Q: What does optB88-vdW give for strontium peroxide (SrO2) [Immm] (remark: without LO-TO splitting)?
A: The highest Γ-point phonon frequency is 827 cm^-1.
In experiments on SrO2 (I4/mmm), the highest zone-centre phonon is 865 cm⁻¹ (powder, Raman).

Q: What does PBEsol give for Nb2 Ni1 [Fmmm] (remark: without LO-TO splitting)?
A: The highest Γ-point phonon frequency is 236 cm^-1.

Task: estimate the r2SCAN result for Ag1 Pd1 Ti2 [Fm-3m] (fixed Sc2PdAg cell) (remark: without LO-TO splitting).
Answer: highest Γ-point phonon frequency 158 cm^-1

Task: estimate the optB88-vdW result for Br4 Rb2 S1 [I4/mmm] (remark: without LO-TO splitting).
Answer: highest Γ-point phonon frequency 212 cm^-1